Calculated properties

Calculations on cubic PbRbCsI6 [F-43m] with r²SCAN+rVV10 yield a D_calc of 4.99 g/cm³, a decomposition energy (negative if stable) of 116 meV/atom, an energy of cohesion of 2.44 eV/atom and an electronic density of states at the Fermi level N(EF) of 0.30 per eV per atom.
With r2SCAN meta-GGA, we obtain for trigonal TiGeSi2O8 [P3m1] (under an applied pressure of 20 GPa) a reciprocal of the direction-averaged inverse hole effective mass of 1.710 m0.
Calculations on monoclinic AuAg3O2 [C2/m] with r²SCAN+rVV10 yield a magnetization M of 0.00 μB/atom.
Calculations on a (001)-oriented surface of orthorhombic PtRuP [Pnma] with RPBE yield a RPBE adsorption energy of O of 0.37 eV.
Calculations on cubic VNb [Pm-3m] with DFT (PBE) yield a DOS within ~0.4 eV of EF of 1.607 states/eV per atom and a mixing energy relative to V and Nb in the Im-3m structure of 55.61 meV/atom.
With r2SCAN meta-GGA, we obtain for BaSrRe2O6 [P4/mmm] a D_calc of 8.94 g/cm³, a decomposition energy (negative if stable) of 53 meV/atom and an energy of cohesion of 5.90 eV/atom.
With r2SCAN meta-GGA, we obtain for tetragonal TaTe4 [P4/mcc] an rms group velocity of electrons at the Fermi energy of 4.58 10⁵ m/s and a difference between the maximum and minimum plasma frequencies (r2SCAN) of 1.01 eV.
Calculations on CoBeB3 [Pmn21] with r2SCAN meta-GGA yield a formation enthalpy of -0.01 eV/atom.
With HSE06 hybrid DFT, we obtain for CsKPdAs2 [Cmcm] a calculated band gap Eg of 1.50 eV.
With PET-MAD-S 1.6+D3(BJ) (machine-learned potential), we obtain for cubic Ca3PCl3 (-1.5% (001) biaxial strain) a cell volume per atom of 25.1 A^3/atom. Experimentally, unstrained Ca3PCl3 (Pm-3m) has a volume of 26.22 Å³/atom (diffraction).
Calculations on trigonal HgMgSe2 [P3m1] (uniaxial strain ∥ [1-100]: -2.25%, transverse dimensions constant) with PW91 yield an E_strained − E_unstrained of 3.114 meV/atom and a longitudinal stress in uniaxial tension (+) or compression (−) of -1.491 GPa.
With r²SCAN+rVV10, we obtain for SrBi2O4 [P4/mmm] a D_calc of 6.50 g/cm³, a decomposition energy (negative if stable) of 111 meV/atom and an energy of cohesion of 4.43 eV/atom. Experiment gives SrBi2O4 (C2/m) a density of 7.392 g/cm³ (from XRD lattice parameters).
Calculations on Li2MgH4 [Fd-3m] with r2SCAN meta-GGA yield a cell volume per atom of 9.6 A^3/atom.
Calculations on SrMg5SbAs3 [P3m1] with r²SCAN+rVV10 yield a me* of 0.44 m0.
Calculations on tetragonal V2H [P-4m2] with r2SCAN meta-GGA yield a magnetization M of 0.00 μB/atom.
With the free ion's multiplets, we obtain for tetragonal Au2SmGe2 [P4/nmm] a theoretical free-ion effective moment per f ion at 300 K of 1.6 Bohr magnetons.